First-principles data

Q: What does PBEsol give for L12 Au3Pd in Pm-3m?
A: The intrinsic resistivity at 300 K is 2.5 μΩ-cm.

Q: What does r2SCAN give for α-magnesium?
A: The intrinsic resistivity at 300 K is 4.2 μΩ-cm.
When it is measured, the resistivity is 4.5 μΩ cm (hcp, 293 K).

Q: What does PBEsol give for CClSc2 in P6_3/mmc?
A: The intrinsic resistivity at 300 K is 28.1 μΩ-cm.

Task: estimate the r2SCAN result for hexagonal close-packed silver (at p = 1.5 GPa).
Answer: intrinsic resistivity at 300 K 1.8 μΩ-cm
Experiment gives Ag (Fm-3m) at ambient pressure a resistivity of 1.59 μΩ cm (bulk).

Task: estimate the r2SCAN result for CsCl-type LuPd.
Answer: intrinsic resistivity at 300 K 8.0 μΩ-cm

Q: What does PBEsol give for Ti2CGe MAX phase in P63/mmc?
A: The intrinsic resistivity at 300 K is 16.1 μΩ-cm.
In the lab, Ti2CGe (P63/mmc) shows a resistivity of 30 μΩ cm (211 MAX phase, 300 K).

Q: What does r2SCAN give for LiAl (lithium aluminide) in Fd-3m (fixed LiZn cell)?
A: The intrinsic resistivity at 300 K is 33.5 μΩ-cm.
As measured, unstrained LiAl (Fd-3m) has a resistivity of 21 μΩ cm (295 K).

Q: What does r2SCAN give for D022 titanium trialuminide?
A: The intrinsic resistivity at 300 K is 9.5 μΩ-cm.
Experiment gives TiAl3 (I4/mmm) a resistivity of 20 μΩ cm (film, approximate value).

Q: What does PBEsol give for C2Hf2NZr in P-3m1?
A: The intrinsic resistivity at 300 K is 10.5 μΩ-cm.

Q: What does r2SCAN give for Cd2K2SbSn in P4mm?
A: The intrinsic resistivity at 300 K is 30.3 μΩ-cm.

Task: estimate the r2SCAN result for D022 NbAl3 in I4/mmm (remark: doubtful).
Answer: intrinsic resistivity at 300 K 21.8 μΩ-cm

Q: What does r2SCAN give for epsilon-titanium hydride in I4/mmm?
A: The intrinsic resistivity at 300 K is 23.0 μΩ-cm.
As measured, TiH2 (Fm-3m) has a resistivity of 71 μΩ cm (polycrystal, 298 K, AC impedance at 10 Hz).

Task: estimate the r2SCAN result for B2 RuZr.
Answer: intrinsic resistivity at 300 K 6.2 μΩ-cm

Q: What does r2SCAN give for AuCu3-type Ga3Sc (fixed ScAl3 cell)?
A: The intrinsic resistivity at 300 K is 13.3 μΩ-cm.

Task: estimate the PBEsol result for Ru2Ta3Ti in P4/mmm.
Answer: intrinsic resistivity at 300 K 38.4 μΩ-cm

Task: estimate the r2SCAN result for Ta (tantalum) in Im-3m (ε_biax = +1% in the (001) plane, all other strains zero).
Answer: intrinsic resistivity at 300 K 15.7 μΩ-cm
As measured, unstrained Ta (Im-3m) has a resistivity of 12.45 μΩ cm (293 K).

Task: estimate the r2SCAN result for rock salt tantalum carbide in Fm-3m (biaxially strained by +1.6% in the (001) plane).
Answer: intrinsic resistivity at 300 K 25.1 μΩ-cm
Experimentally, unstrained TaC (fcc, Fm-3m) has a resistivity of 30 μΩ cm (293 K).

Q: What does PBEsol give for LaNi2Si2 in I4/mmm?
A: The intrinsic resistivity at 300 K is 25.7 μΩ-cm.

Task: estimate the PBEsol result for FeSi-type AlPd.
Answer: intrinsic resistivity at 300 K 14.1 μΩ-cm

Task: estimate the PBEsol result for TiN (titanium nitride).
Answer: intrinsic resistivity at 300 K 14.2 μΩ-cm
As measured, it has a resistivity of 22 μΩ cm (NaCl type).

Task: estimate the PBEsol result for hcp Re in P63/mmc (-3% biaxial strain in the (10-10) plane).
Answer: intrinsic resistivity at 300 K 14.4 μΩ-cm
Experiment gives unstrained Re (P63/mmc) a resistivity of 19.3 μΩ cm (293 K, handbook value).

Task: estimate the PBEsol result for HgInNi3S2 in R-3m.
Answer: intrinsic resistivity at 300 K 19.8 μΩ-cm

Task: estimate the PBEsol result for NiAs-type SnCu in P63/mmc (-2% uniaxial strain along [0001]).
Answer: intrinsic resistivity at 300 K 5.4 μΩ-cm

Task: estimate the PBEsol result for CMoNNb in P3m1.
Answer: intrinsic resistivity at 300 K 29.6 μΩ-cm